First-principles data

According to AMSET without the carriers' screening of phonons (r²SCAN's bands fitted to HSE06's, with spin-orbit coupling), Cu2CdP8 (P21/c) (temperature: 300, bands: hse06, carriers: holes, doping: 19) has a μh (AMSET, 300 K) of 56 cm² V⁻¹ s⁻¹, an AMSET hole mobility along the second-best axis at 300 K of 61 cm² V⁻¹ s⁻¹, a Fröhlich scattering fraction for holes in the impurity-free crystal at 300 K of 96 %, a polar optical phonon scattering rate of holes in the pure crystal at 300 K of 52.8 per ps, an AMSET carrier mobility at a p-type doping level of 10¹⁹ cm⁻³ and T = 300 K of 44 cm² V⁻¹ s⁻¹ and a hole conductivity σp from AMSET (10¹⁹ holes/cm³, 300 K) of 71 S/cm.
According to DFT (r2SCAN), Ca2Zn3GaAl4 (P-4m2) has a cell volume per atom of 19.3 Å³/atom.
At the r²SCAN+rVV10 level, Ca2Cu2OI5 (C2/m) shows an incompressibility of 20 GPa.
At the PET-OMat-S (machine-learned potential) level, PdP2 (palladium diphosphide) (Pa-3) shows a G_VRH of 78.88 GPa, an isotropic Young's modulus in the Voigt–Reuss–Hill (VRH) scheme of 199.2 GPa, an elastic stiffness c11 of 289.9 GPa, an elastic stiffness c12 of 64.48 GPa, an elastic stiffness c44 of 61.91 GPa and a Poisson's ratio (Voigt–Reuss–Hill average) of 0.262.
At the DFT (LDA) level, NaLi2MoF6 (R-3) shows a net spin moment of 0.30 μ_B/atom.
According to r²SCAN+rVV10, Y6Pt2Te3Se (C2/m) has an incompressibility of 69 GPa.
At the r²SCAN+rVV10 level, K3TlU2Te6 (C2/m) shows a separation of the two highest valence bands in the VBM spin channel of 0.09 eV.
According to r²SCAN+rVV10, HgSnAs2 (I-42d) has an elastic constant C11 of 79.4 GPa, an elastic constant C12 of 47.3 GPa, an elastic constant C13 of 48.0 GPa, an elastic constant C33 of 77.5 GPa, an elastic constant C44 of 35.1 GPa and an elastic constant C66 of 34.9 GPa.
At the r²SCAN+rVV10 level, C3H5NS2 (P-1) shows a per-atom electron population of the occupied S(3p) states of 4.1 and a S 3p-band center vs. VBM (occupied states) of -2.33 eV.
At the DFT (PBEsol) level, NaCdPS4 (I-4) shows a formation energy from the elements of -0.59 eV/atom.
At the DFT (r2SCAN) level, SnSi4C5 (I-4m2) shows a calculated E_gap of 1.44 eV.
According to DFT (r2SCAN), KTl(SeH)2 (I4/m) has an average Bader volume of K of 21.9 Å3, an average Bader volume of Tl of 32.8 Å3, an average Bader volume of H of 7.3 Å3 and an average Bader volume of Se of 35.3 Å3.
According to DFT (PBEsol), MgMoO4 (magnesium molybdate) (P21/c) has a cell volume per atom of 26.8 Å³/atom. In experiments on MgMoO4 (C2/m), the volume is 13.23 Å³/atom (293 K, diffraction).
According to hybrid DFT (HSE06), Na3Ag2Br5 (I4/mmm) has a calculated E_gap of 2.73 eV.
At the r²SCAN+rVV10 level, SrMgSb2 (P4/nmm) shows a bare conduction-electron plasma energy Ep of 4.42 eV, an unscreened plasma energy (minimum over polarisation directions) of 0.23 eV, a lowest volume plasmon energy Ep of 1.83 eV, a transparency bandwidth above the plasmon resonance of 0.00 eV, a solar absorptance of an opaque sample of 54 % and a visible light transmission (VLT) through a 10 nm film of 66 %.
According to DFT (r2SCAN), Co2PtTe4 (I41/amd) has a D(E) averaged from about 0.4 eV below to about 0.4 eV above EF of 0.409 states/eV per atom.